formula	space group	case	method	remark	atomic volume [Å3/atom]	measured
Al1 W8	Immm, orthorhombic	-	DFT-PBEsol	doubtful: it relaxed to a cell whose proportions differ from the given one's by over 8%	15.6	-
O6 Ru2 Sr1	P-31m, trigonal	biaxial ε∥ = +0.75%, (11-20) plane	DFT-r2SCAN	-	13.8	-
CuCoCrO4	P4122	-	r2SCAN+U	-	9.7	-
Ag2 Cl4 Li1 Rb1	I222, orthorhombic	-	r2SCAN+rVV10	-	24.4	-
Eu1 Zn13	Fm-3c, cubic	-	DFT-r2SCAN	-	15.6	volume 16.25 Å³/atom (diffraction)
Au1 Cu3 La4 Rh2	Cm, monoclinic	biaxial ε∥ = +2%, (001) plane	PET-MAD-S 1.6 (machine-learned potential)	-	22.7	-
Ag5 Cu3	P4/mmm, tetragonal	uniaxial [110] strain of -0.75%	DFT-r2SCAN	-	15.1	-
Al6 Cu1 Pt1	P4/mmm, tetragonal	at 12 GPa	DFT-PBEsol	-	13.7	-
C3 N6 Y2	C2/m, monoclinic	biaxial ε∥ = +1.2%, (001) plane	DFT-HSE06	-	13.0	-
Br7 Rb1 Sr3	C2/m, monoclinic	-	r2SCAN+rVV10	-	34.8	-
Al3 Au2 Hf1 Pt1 Zr2	Amm2, orthorhombic	-	DFT-PBEsol	-	17.8	-
Cu2 Ge3 Sc2	Cmcm, orthorhombic	-	DFT-r2SCAN	-	16.4	-